DFT results

compound  symmetry  method  result  experimental value
Ga₂Ge₂S₅  Pna2₁  DFT-r2SCAN  lattice thermal conductivity κa at 300 K from r2SCAN BTE calculations 3.56 W/(m·K); lattice thermal cond. κ_latt ∥ b (T = 300 K, r2SCAN, Boltzmann eq.) 3.19 W/(m·K); r2SCAN BTE lattice thermal conductivity along c at 300 K 2.38 W/(m·K); phonon mean-free-path at a normalised accumulated thermal conductivity of 0.5 at 300 K (Peierls–Boltzmann equation, r²SCAN) 73.4 nm; isotopically pure average lattice thermal conductivity at 300 K (r2SCAN, BTE) 3.10 W/(m·K); four-phonon (4ph) share of scattering among the phonons responsible for heat transport at 300 K from the Peierls–Boltzmann equation in r2SCAN 4.8 %  -
orthorhombic ZnSb  Pbca  DFT-r2SCAN  lattice thermal conductivity κa at 300 K from r2SCAN BTE calculations 2.20 W/(m·K); lattice thermal cond. κ_latt ∥ b (T = 300 K, r2SCAN, Boltzmann eq.) 2.74 W/(m·K); r2SCAN BTE lattice thermal conductivity along c at 300 K 2.71 W/(m·K); phonon mean-free-path at a normalised accumulated thermal conductivity of 0.5 at 300 K (Peierls–Boltzmann equation, r²SCAN) 104.0 nm; isotopically pure average lattice thermal conductivity at 300 K (r2SCAN, BTE) 2.56 W/(m·K); four-phonon (4ph) share of scattering among the phonons responsible for heat transport at 300 K from the Peierls–Boltzmann equation in r2SCAN 9.0 %  thermal conductivity 3.5 W/(m K) (300 K), thermal conductivity 0.03 W/(cm K) (298 K, electrical conductivity 556 S/cm)
AlN  -  DFT-r2SCAN  lattice thermal conductivity κa at 300 K from r2SCAN BTE calculations 341.64 W/(m·K); lattice thermal cond. κ_latt ∥ b (T = 300 K, r2SCAN, Boltzmann eq.) 341.64 W/(m·K); r2SCAN BTE lattice thermal conductivity along c at 300 K 308.54 W/(m·K); phonon mean-free-path at a normalised accumulated thermal conductivity of 0.5 at 300 K (Peierls–Boltzmann equation, r²SCAN) 261.9 nm; isotopically pure average lattice thermal conductivity at 300 K (r2SCAN, BTE) 330.93 W/(m·K); four-phonon (4ph) share of scattering among the phonons responsible for heat transport at 300 K from the Peierls–Boltzmann equation in r2SCAN 2.1 %  thermal conductivity 180 W/(m K) (wurtzite, ceramic), thermal conductivity 260 W/(m K) (ceramic, >99.8% purity)
AgZn₂InTe₄  I4̄2m  DFT-r2SCAN  lattice thermal conductivity κa at 300 K from r2SCAN BTE calculations 3.85 W/(m·K); lattice thermal cond. κ_latt ∥ b (T = 300 K, r2SCAN, Boltzmann eq.) 3.85 W/(m·K); r2SCAN BTE lattice thermal conductivity along c at 300 K 3.58 W/(m·K); phonon mean-free-path at a normalised accumulated thermal conductivity of 0.5 at 300 K (Peierls–Boltzmann equation, r²SCAN) 112.9 nm; isotopically pure average lattice thermal conductivity at 300 K (r2SCAN, BTE) 3.79 W/(m·K); four-phonon (4ph) share of scattering among the phonons responsible for heat transport at 300 K from the Peierls–Boltzmann equation in r2SCAN 22.0 %  -
benitoite-type BaSi₄O₉  -  DFT-r2SCAN  lattice thermal conductivity κa at 300 K from r2SCAN BTE calculations 3.39 W/(m·K); lattice thermal cond. κ_latt ∥ b (T = 300 K, r2SCAN, Boltzmann eq.) 3.39 W/(m·K); r2SCAN BTE lattice thermal conductivity along c at 300 K 8.90 W/(m·K); phonon mean-free-path at a normalised accumulated thermal conductivity of 0.5 at 300 K (Peierls–Boltzmann equation, r²SCAN) 7.9 nm; isotopically pure average lattice thermal conductivity at 300 K (r2SCAN, BTE) 5.33 W/(m·K); four-phonon (4ph) share of scattering among the phonons responsible for heat transport at 300 K from the Peierls–Boltzmann equation in r2SCAN 8.9 %  -
LaHI₂  P6₃/mmc  r2SCAN+rVV10  lattice thermal conductivity κa at 300 K from r2SCAN BTE calculations 7.44 W/(m·K); lattice thermal cond. κ_latt ∥ b (T = 300 K, r2SCAN, Boltzmann eq.) 7.44 W/(m·K); r2SCAN BTE lattice thermal conductivity along c at 300 K 1.14 W/(m·K); phonon mean-free-path at a normalised accumulated thermal conductivity of 0.5 at 300 K (Peierls–Boltzmann equation, r²SCAN) 47.9 nm; isotopically pure average lattice thermal conductivity at 300 K (r2SCAN, BTE) 5.36 W/(m·K); four-phonon (4ph) share of scattering among the phonons responsible for heat transport at 300 K from the Peierls–Boltzmann equation in r2SCAN 7.4 %  -
cubic CdO2  Pa-3  DFT-r2SCAN  lattice thermal conductivity κa at 300 K from r2SCAN BTE calculations 9.78 W/(m·K); lattice thermal cond. κ_latt ∥ b (T = 300 K, r2SCAN, Boltzmann eq.) 9.78 W/(m·K); r2SCAN BTE lattice thermal conductivity along c at 300 K 9.78 W/(m·K); phonon mean-free-path at a normalised accumulated thermal conductivity of 0.5 at 300 K (Peierls–Boltzmann equation, r²SCAN) 48.0 nm; isotopically pure average lattice thermal conductivity at 300 K (r2SCAN, BTE) 9.96 W/(m·K); four-phonon (4ph) share of scattering among the phonons responsible for heat transport at 300 K from the Peierls–Boltzmann equation in r2SCAN 7.2 %  -
Sc₂TeO₆  P321  DFT-r2SCAN  lattice thermal conductivity κa at 300 K from r2SCAN BTE calculations 6.92 W/(m·K); lattice thermal cond. κ_latt ∥ b (T = 300 K, r2SCAN, Boltzmann eq.) 6.92 W/(m·K); r2SCAN BTE lattice thermal conductivity along c at 300 K 7.89 W/(m·K); phonon mean-free-path at a normalised accumulated thermal conductivity of 0.5 at 300 K (Peierls–Boltzmann equation, r²SCAN) 63.1 nm; isotopically pure average lattice thermal conductivity at 300 K (r2SCAN, BTE) 7.32 W/(m·K); four-phonon (4ph) share of scattering among the phonons responsible for heat transport at 300 K from the Peierls–Boltzmann equation in r2SCAN 2.1 %  -
CuAlSeS  I2₁2₁2₁  r2SCAN+rVV10  lattice thermal conductivity κa at 300 K from r2SCAN BTE calculations 5.64 W/(m·K); lattice thermal cond. κ_latt ∥ b (T = 300 K, r2SCAN, Boltzmann eq.) 6.03 W/(m·K); r2SCAN BTE lattice thermal conductivity along c at 300 K 5.82 W/(m·K); phonon mean-free-path at a normalised accumulated thermal conductivity of 0.5 at 300 K (Peierls–Boltzmann equation, r²SCAN) 172.9 nm; isotopically pure average lattice thermal conductivity at 300 K (r2SCAN, BTE) 5.87 W/(m·K); four-phonon (4ph) share of scattering among the phonons responsible for heat transport at 300 K from the Peierls–Boltzmann equation in r2SCAN 13.9 %  -
AgAlGeSe₄  I4̄  DFT-r2SCAN  lattice thermal conductivity κa at 300 K from r2SCAN BTE calculations 2.02 W/(m·K); lattice thermal cond. κ_latt ∥ b (T = 300 K, r2SCAN, Boltzmann eq.) 2.02 W/(m·K); r2SCAN BTE lattice thermal conductivity along c at 300 K 2.04 W/(m·K); phonon mean-free-path at a normalised accumulated thermal conductivity of 0.5 at 300 K (Peierls–Boltzmann equation, r²SCAN) 63.4 nm; isotopically pure average lattice thermal conductivity at 300 K (r2SCAN, BTE) 2.04 W/(m·K); four-phonon (4ph) share of scattering among the phonons responsible for heat transport at 300 K from the Peierls–Boltzmann equation in r2SCAN 15.5 %  -
LuGeO₃Cl  C2/m  DFT-r2SCAN  lattice thermal conductivity κa at 300 K from r2SCAN BTE calculations 5.10 W/(m·K); lattice thermal cond. κ_latt ∥ b (T = 300 K, r2SCAN, Boltzmann eq.) 6.28 W/(m·K); r2SCAN BTE lattice thermal conductivity along c at 300 K 2.79 W/(m·K); phonon mean-free-path at a normalised accumulated thermal conductivity of 0.5 at 300 K (Peierls–Boltzmann equation, r²SCAN) 27.9 nm; isotopically pure average lattice thermal conductivity at 300 K (r2SCAN, BTE) 4.61 W/(m·K); four-phonon (4ph) share of scattering among the phonons responsible for heat transport at 300 K from the Peierls–Boltzmann equation in r2SCAN 6.0 %  -
MgBeSn2Sb4  I-4  r2SCAN+rVV10  lattice thermal conductivity κa at 300 K from r2SCAN BTE calculations 11.30 W/(m·K); lattice thermal cond. κ_latt ∥ b (T = 300 K, r2SCAN, Boltzmann eq.) 11.30 W/(m·K); r2SCAN BTE lattice thermal conductivity along c at 300 K 10.06 W/(m·K); phonon mean-free-path at a normalised accumulated thermal conductivity of 0.5 at 300 K (Peierls–Boltzmann equation, r²SCAN) 321.1 nm; isotopically pure average lattice thermal conductivity at 300 K (r2SCAN, BTE) 11.08 W/(m·K); four-phonon (4ph) share of scattering among the phonons responsible for heat transport at 300 K from the Peierls–Boltzmann equation in r2SCAN 11.6 %  -
corundum-type Mg₄Ta₂O₉  P3̄c1  DFT-r2SCAN  lattice thermal conductivity κa at 300 K from r2SCAN BTE calculations 7.55 W/(m·K); lattice thermal cond. κ_latt ∥ b (T = 300 K, r2SCAN, Boltzmann eq.) 7.55 W/(m·K); r2SCAN BTE lattice thermal conductivity along c at 300 K 8.50 W/(m·K); phonon mean-free-path at a normalised accumulated thermal conductivity of 0.5 at 300 K (Peierls–Boltzmann equation, r²SCAN) 71.0 nm; isotopically pure average lattice thermal conductivity at 300 K (r2SCAN, BTE) 7.94 W/(m·K); four-phonon (4ph) share of scattering among the phonons responsible for heat transport at 300 K from the Peierls–Boltzmann equation in r2SCAN 3.4 %  -
Na2GeSe3  P21/c  DFT-r2SCAN  lattice thermal conductivity κa at 300 K from r2SCAN BTE calculations 0.62 W/(m·K); lattice thermal cond. κ_latt ∥ b (T = 300 K, r2SCAN, Boltzmann eq.) 0.48 W/(m·K); r2SCAN BTE lattice thermal conductivity along c at 300 K 0.71 W/(m·K); phonon mean-free-path at a normalised accumulated thermal conductivity of 0.5 at 300 K (Peierls–Boltzmann equation, r²SCAN) 12.3 nm; isotopically pure average lattice thermal conductivity at 300 K (r2SCAN, BTE) 0.61 W/(m·K); four-phonon (4ph) share of scattering among the phonons responsible for heat transport at 300 K from the Peierls–Boltzmann equation in r2SCAN 17.2 %  -
Zn₃SeS₂  Cc  DFT-r2SCAN  lattice thermal conductivity κa at 300 K from r2SCAN BTE calculations 18.93 W/(m·K); lattice thermal cond. κ_latt ∥ b (T = 300 K, r2SCAN, Boltzmann eq.) 16.52 W/(m·K); r2SCAN BTE lattice thermal conductivity along c at 300 K 18.83 W/(m·K); phonon mean-free-path at a normalised accumulated thermal conductivity of 0.5 at 300 K (Peierls–Boltzmann equation, r²SCAN) 229.3 nm; isotopically pure average lattice thermal conductivity at 300 K (r2SCAN, BTE) 18.88 W/(m·K); four-phonon (4ph) share of scattering among the phonons responsible for heat transport at 300 K from the Peierls–Boltzmann equation in r2SCAN 14.7 %  -
α-Ga₂O₃  -  DFT-r2SCAN  lattice thermal conductivity κa at 300 K from r2SCAN BTE calculations 14.19 W/(m·K); lattice thermal cond. κ_latt ∥ b (T = 300 K, r2SCAN, Boltzmann eq.) 14.19 W/(m·K); r2SCAN BTE lattice thermal conductivity along c at 300 K 16.95 W/(m·K); phonon mean-free-path at a normalised accumulated thermal conductivity of 0.5 at 300 K (Peierls–Boltzmann equation, r²SCAN) 60.8 nm; isotopically pure average lattice thermal conductivity at 300 K (r2SCAN, BTE) 15.23 W/(m·K); Γ_4ph/Γ_total of heat-carrying phonons (r2SCAN, 300 K) 5 %  Ga2O3 (β, C2/m): thermal conductivity 21 W/(m K)